{"formula": "3C-carborundum", "sg": "F4̄3m, cubic", "case": "strained +3.6% in shear between [001] and [110]", "xc": "GW (G₀W₀@PBE)", "calculated band gap [eV]": 2.00, "lab value": "unstrained SiC (3C, zincblende, F-43m): band gap = 2.4 eV (298 K)"}
{"formula": "Ra2CuZn", "sg": "R3m", "xc": "DFT (r2SCAN)", "volume [Å³/atom]": 40.4}
{"formula": "WC-type tantalum(IV) carbide", "sg": "P6̄m2, hexagonal", "xc": "PET-OMAD-S (machine-learned potential)", "shear modulus (Hill average) [GPa]": 128.7, "Young's modulus (Hill average) [GPa]": 333.2, "elastic constant C11 [GPa]": 434.7, "elastic constant C12 [GPa]": 149.7, "elastic constant C13 [GPa]": 172.7, "elastic constant C33 [GPa]": 616.5, "lab value": "TaC (Fm-3m): shear modulus = 216 GPa (room-temperature experiment of Brown et al. 1966), Young's modulus = 560 GPa"}
{"formula": "TiNbMo", "sg": "P3m1, trigonal", "xc": "DFT (r2SCAN)", "energy of formation [eV/atom]": -0.08}